Calculated properties

Calculations on ordered Cd0.5Hg0.5S (space group #115) with HSE06 yield a volume of 26 Å³/atom.

With r2SCAN, we obtain for BaAgIn4 intermetallic (space group #63) a volume of 27 Å³/atom.

Calculations on the hafnium niobium boride Hf3Nb2B6 (space group #65) with r2SCAN yield a volume of 12 Å³/atom.

Calculations on Ba2Pt3AgGa4 intermetallic (space group #115) with r2SCAN yield a volume of 21 Å³/atom.

With PBEsol, we obtain for Sc5As3Se3 (space group #25) a volume of 29 Å³/atom.

Calculations on Zn2Ga3Ge5 (space group Pmma) with r2SCAN yield a volume of 20 Å³/atom.

Calculations on CBrN (space group #107) (at 4 GPa) with r²SCAN+D3(BJ) yield a volume of 20 Å³/atom.

With r2SCAN, we obtain for a randomly substituted solid solution of Cu2Zn0.75Mn0.25SiSe4 (space group #31) a volume of 21 Å³/atom.

Calculations on Ti3MoAl2 intermetallic (space group #123) with TM yield a volume of 16 Å³/atom.

Calculations on the sodium titanium oxide Na2Ti3O7 (space group #11) with PET-OMATPES (a learned potential that was trained on r²SCAN), at its own relaxed structure and not DFT's yield a volume of 12 Å³/atom. Measurements on it find a volume of 12.16 Å³/atom (diffraction).

With PBEsol, we obtain for the yttrium aluminum nitride YAlN2 (space group #12) a volume of 12 Å³/atom.

Calculations on C14H12O8S4 (space group P-1) (-1% biaxial strain in the (001) plane) with HSE06+D3 yield a volume of 11 Å³/atom. When unstrained C14H12O8S4 (P-1) is measured, the volume is 11.43 Å³/atom (100 K, diffraction).

With r2SCAN, we obtain for SrPt2Sn4 intermetallic (space group #62) a volume of 23 Å³/atom.

With optB88-vdW, we obtain for the lanthanum potassium sulfide La5KS8 (space group #82) a volume of 25 Å³/atom.

Calculations on ordered Zr0.5Ti0.5B2 (space group #191) with r2SCAN yield a volume of 9 Å³/atom.

Calculations on Ag2CdVTe4 (space group I-42m) (-1% uniaxial strain along [001]) with PBEsol yield a volume of 30 Å³/atom.

Calculations on the rubidium technetium fluoride Rb2TcF6 (space group #164) with r2SCAN yield a volume of 16 Å³/atom. As measured, Rb2TcF6 (P-3m1) has a volume of 16.21 Å³/atom (200 K, diffraction).

With PBEsol, we obtain for TlSe-type In0.5Ga0.5Te (-2% biaxial strain in the (100) plane) a volume of 28 Å³/atom.

With r²SCAN+U, we obtain for a randomly substituted solid solution of CaCo0.25Mg0.75Si2O6 (space group #15) a volume of 11 Å³/atom.

Calculations on ordered Cd0.25Zn0.75Te (space group #215) with r²SCAN+rVV10 yield a volume of 30 Å³/atom.

Calculations on HfMoCu (space group P4/nmm) with AM05 yield a volume of 16 Å³/atom.

Calculations on the titanium cobalt nickel silicide Ti3Co2NiSi3 (space group #8) (+1.5% biaxial strain in the (001) plane) with PBEsol yield a volume of 14 Å³/atom.

With PET-MAD-S 1.6 (machine-learned potential), we obtain for the beryllium zinc selenide BeZnSe2 (space group #115) a volume of 20 Å³/atom.

With PBE+U, we obtain for CdMn3TeO8 (space group #43) a volume of 14 Å³/atom.